Simulation summary

Compound  Symmetry  Method  Result  observed
TiHfB4  P6/mmm  PBEsol with spin–orbit coupling  electron–phonon coupling constant λ 0.11; partial λ of the lowest three phonon branches relative to λ_tot 23 %; superconducting transition temperature 0.00 K; Tc (anisotropic) 0.00 K; phonon-enhanced Sommerfeld coefficient 1.8 mJ/(K² mol of formula units); density of states at the Fermi level for both spins 0.12 per eV per atom  -
PrZn3  Pnma  r²SCAN  electron–phonon coupling constant λ 0.82; partial λ of the lowest three phonon branches relative to λ_tot 20 %; superconducting critical temperature Tc in the absence of 4f moments 4.2 K; anisotropic superconducting Tc neglecting 4f magnetic moments 4.5 K; McMillan Tc neglecting 4f magnetic moments 4.5 K; Allen-Dynes superconducting critical temperature in the absence of 4f moments 4.7 K  -
NiAs-type SnIr  P63/mmc  r²SCAN  electron–phonon coupling constant λ 0.35; partial λ of the lowest three phonon branches relative to λ_tot 59 %; superconducting transition temperature 0.00 K; Tc (anisotropic) 0.00 K; phonon-enhanced Sommerfeld coefficient 2.3 mJ/(K² mol of formula units); density of states at the Fermi level for both spins 0.37 per eV per atom  -
Zn2Au2Pd  R-3m  r²SCAN  electron–phonon coupling constant λ 0.31; partial λ of the lowest three phonon branches relative to λ_tot 56 %; superconducting transition temperature 0.00 K; Tc (anisotropic) 0.00 K; phonon-enhanced Sommerfeld coefficient 3.1 mJ/(K² mol of formula units); density of states at the Fermi level for both spins 0.20 per eV per atom  -
SnPdTb  Pnma  r²SCAN  electron–phonon coupling constant λ 0.47; partial λ of the lowest three phonon branches relative to λ_tot 18 %; superconducting critical temperature Tc in the absence of 4f moments 0.50 K; anisotropic superconducting Tc neglecting 4f magnetic moments 0.54 K; McMillan Tc neglecting 4f magnetic moments 0.56 K; Allen-Dynes superconducting critical temperature in the absence of 4f moments 0.57 K  -
Ru2LaAs2  I4/mmm  r²SCAN  electron–phonon coupling constant λ 1.43; partial λ of the lowest three phonon branches relative to λ_tot 81 %; superconducting transition temperature 6.2 K; Tc (anisotropic) 6.8 K; critical temperature Tc estimated with McMillan's equation 6.1 K; Allen–Dynes Tc 6.8 K  superconducting temperature 7 K (the onset of the transition, by magnetic susceptibility, on a polycrystal)
Rh8Ca3B6  Fmmm  r²SCAN  electron–phonon coupling constant λ 0.34; partial λ of the lowest three phonon branches relative to λ_tot 9 %; superconducting transition temperature 0.00 K; Tc (anisotropic) 0.54 K; phonon-enhanced Sommerfeld coefficient 15 mJ/(K² mol of formula units); density of states at the Fermi level for both spins 0.27 per eV per atom  superconducting temperature 4 K
NiCo  Pmma  GGA-PBEsol  spin-resolved e-ph coupling parameter λ (minority spin) 0.35; spin-resolved λtr for the minority channel 0.39  -